When B1 titanium carbide is calculated with HSE06+D3, the shear modulus of a randomly oriented polycrystal is 225 GPa, the isotropic Young's modulus is 538 GPa, the ν_iso is 0.197, the single-crystal elastic constant C11 is 623 GPa, the single-crystal elastic constant C12 is 133 GPa and the single-crystal elastic constant C13 is 133 GPa. When TiC (Fm-3m) is measured, the shear modulus is 188 GPa (isotropic average), the Young's modulus is 462 GPa (298 K), the Poisson's ratio is 0.182 (rock salt), the C11 is 500 GPa (NaCl structure) and the C12 is 113 GPa (cubic, single crystal, 298 K).
When hauerite (manganese disulfide) in Pa-3 is calculated with revPBE, the shear modulus of a randomly oriented polycrystal is 32.9 GPa, the isotropic Young's modulus is 80.8 GPa, the ν_iso is 0.227, the single-crystal elastic constant C11 is 93.0 GPa, the single-crystal elastic constant C12 is 27.5 GPa and the single-crystal elastic constant C13 is 27.5 GPa.
We ran revPBE+D3 on HoVO4 in I41/amd and found that its shear modulus of a randomly oriented polycrystal is 51.0 GPa, its isotropic Young's modulus is 136 GPa, its ν_iso is 0.334, its single-crystal elastic constant C11 is 252 GPa, its single-crystal elastic constant C12 is 48.9 GPa and its single-crystal elastic constant C13 is 84.4 GPa. Experiment gives it a C11 of 246.4 GPa.
When LaNiO2 in P4/mmm is calculated with HSE06+D3, the shear modulus of a randomly oriented polycrystal is 80.6 GPa, the isotropic Young's modulus is 209 GPa, the ν_iso is 0.294, the single-crystal elastic constant C11 is 359 GPa, the single-crystal elastic constant C12 is 142 GPa and the single-crystal elastic constant C13 is 65.7 GPa.
When LaPdBi in F-43m is calculated with revPBE+D3, the shear modulus of a randomly oriented polycrystal is 36.8 GPa, the isotropic Young's modulus is 95.8 GPa, the ν_iso is 0.300, the single-crystal elastic constant C11 is 142 GPa, the single-crystal elastic constant C12 is 48.5 GPa and the single-crystal elastic constant C13 is 48.5 GPa. As measured, LaPdBi (F-43m) has a Young's modulus of 83 GPa (half-Heusler, polycrystal, PEM).